Calculated properties

* Ga3AlAs3N in Pmm2: HSE06 softest optical mode frequency at q = 0 (negative if unstable) 73.60 cm^-1
* CoInSn3 in C2/m: r²SCAN plasma frequency 3.84 eV, rms Fermi velocity ⟨v_F²⟩^(1/2) 5.47 ×10⁵ m/s, ρ0 × λ 19.6 ×10⁻¹⁶ Ω m², minimum plasma frequency 3.71 eV, largest intraband plasma frequency 3.92 eV, ρλ product along the best axis 18.7 ×10⁻¹⁶ Ω m²
* Cs5TaO4Cl2 in Amm2: r2SCAN+rVV10 principal EFG component Vzz at the Ta site -3.69 ×10²¹ V/m², EFG asymmetry (Ta) 0.24, size of the Ta NMR quadrupolar coupling CQ 283 MHz, highest Ta NQR frequency 60.2 MHz, principal EFG component Vzz at the Cl site -1.87 ×10²¹ V/m², EFG asymmetry (Cl) 0.40
* TiAg3 in P4/nmm: r²SCAN elastic shear modulus 36.0 GPa, modulus of elasticity in tension 97.3 GPa, negative ratio of transverse to axial strain 0.35, crystal density 8.96 g/cm3, K 108 GPa, universal elastic anisotropy index 1.1
* IrCuZn2 in Pmmn: r²SCAN optical dielectric constant (real part, 633 nm) -10, ε″(633 nm) 17
* SnGeS3 in P2_1/c, isolated sheet, layer count 1: optB86b-vdW CBM depth below vacuum 3.8 eV
* BaBi2Mo4O16 in C2/c, Ba_Bi–Bi_Ba double antisite, charge: 0: r²SCAN energy required to interchange two atoms on nearby lattice sites 1.26 eV
* TiSnO4 in Cm, valence-band holes: HSE06 + SOC Seebeck coefficient (1e+18 cm⁻³ doping, 900 K) 701 uV/K, Seebeck coefficient (1e+19 cm⁻³ doping, 900 K) 502 uV/K, Seebeck coefficient (1e+20 cm⁻³ doping, 900 K) 307 uV/K, Seebeck coefficient (1e+21 cm⁻³ doping, 900 K) 131 uV/K
* TiCoGe in Cmc2_1: r²SCAN average volume per atom 14 Å³ per atom
* Mo4RuPt2Ni in Amm2: r²SCAN DOS within ~0.2 eV of EF 0.921 states/eV per atom
* NbCoGe in Pnma: PET-MAD-S 1.6 (machine-learned potential) average volume per atom 14 Å³ per atom
* HfTa2Cr8Al in P3m1: r²SCAN optical dielectric constant (real part, 633 nm) 5.1, ε″(633 nm) 36
* LiSr2OsN4 in P2_1/m: r²SCAN ΔE to next VB (same spin) 0.00 eV
* SrNiO3 in P63mc: PBEsol+U softest optical mode frequency at q = 0 (negative if unstable) 68.06 cm^-1
* VMoCoAgZnSi in Pm: r²SCAN (remark: the magnetic order is undecided) largest site-resolved magnetic moment 1.87 μ_B, magnetization 0.13 T, absolute DOS spin polarization at EF 1 %
* La2MgTiO6 in P2_1/c, Zr(La) defect: r2SCAN with HSE06 band edges (remark: further charges may be stable) 0–0 transition energy for hole capture starting from charge state 0 3.96 eV, relaxation energy E_rel (hole capture, initial charge 0) 0.88 eV, avg. phonon energy (h⁺ capture at q = 0) 69 meV, lower bound on the HR factor for hole capture at charge 0 12.7, classical barrier for nonradiative hole capture in charge state 0 2.69 eV, luminescence peak if a centre of charge 0 captures a hole radiatively 3.08 eV
* I-42d ZnSnP2(110) on P-4m2 AlInP2(100) [zincblende (110)]: r2SCAN+rVV10 W_sep 2.04 J m⁻², shortest interatomic distance across the interface 2.36 Å, interfacial dipole -0.00146 eV
* SnO2, diffusion of Sn-site Ti via Sn vacancies, rutile, q=-4: r²SCAN (remark: this method missed its lab check) migration energy along the [0 0 1] direction 3.20 eV
* CsInF2Cl2 in P4/mmm: PET-MAD-S 1.6 (machine-learned potential) VRH shear modulus G 19.17 GPa, E_Hill 50.01 GPa, C11 108.3 GPa, C12 15.58 GPa, C13 26.22 GPa, C33 49.56 GPa
* Hf6Pd16Ga7 in Fm-3m, (311)-oriented surface: r²SCAN E_surf 1.7 J m⁻²
* film of tetragonal PbTiO3 (100) on orthorhombic PtF4 (100): r2SCAN+rVV10 W_sep 1.09 J m⁻², shortest interatomic distance across the interface 1.77 Å, interfacial dipole -4.50 eV
* MoCl3 in P-31c: r2SCAN+U+rVV10 and HSE06 max. polar LO freq. 342 cm^-1
* Zr6CrSn2 in P-62m: r²SCAN magnitude of the Cr spin magnetic moment with spin-orbit coupling 2.74 μ_B
* GdLaO3 in P6_3/mmc: PBEsol+SOC (remark: doubtful) reciprocal of the direction-averaged inverse hole effective mass 1.853 m₀
* Cu2F5 in C2/c: r²SCAN pressure derivative of the band gap -35.7 meV/GPa, calculated change in band gap per unit volumetric strain 2.42 eV, calculated aV (lowest direct gap) 2.29 eV, d(log moment)/d(log volume) -0.09, K 67.8 GPa
* K3Ag2MnBr9 in P-3m1: r2SCAN+U+rVV10 largest sphere-integrated spin magnetic moment 4.30 μ_B
* film of orthorhombic CrSBr (001) on rhombohedral Al2O3 (01-12): r2SCAN+rVV10 W_sep 0.331 J m⁻², shortest interatomic distance across the interface 3.12 Å, interfacial dipole -0.618 eV
* Sc2ZrTaOs3Ir in Pmm2, (112)-oriented surface: r²SCAN E_surf 2.6 J m⁻²
* ZrPd in Cmcm: HSEsol heat of formation -0.8 eV atom⁻¹ [experiment: ZrPd (Cm): formation enthalpy = -122.6 kJ/mol, or -0.6353 eV/atom (high-temperature mixing calorimetry at 1400 K)]
* ordered La3GeTe0.5Se1.5 in C2/m: r2SCAN+rVV10 Bader partial charge averaged over La sites 1.57 e, Bader partial charge averaged over Ge sites -1.90 e, Bader partial charge averaged over Te sites -1.36 e, Bader partial charge averaged over Se sites -1.43 e
* AgCuHgSnS4 in I-4: HSE06 + SOC CBM effective mass 0.12 m₀
* Ag2S in Cmcm, mobile electrons: HSE06 + SOC largest ratio of power factor to scattering time at 300 K 9.8 ×10¹⁰ W/(m K² s), largest ratio of power factor to scattering time at 600 K 35 ×10¹⁰ W/(m K² s), largest ratio of power factor to scattering time at 900 K 69 ×10¹⁰ W/(m K² s)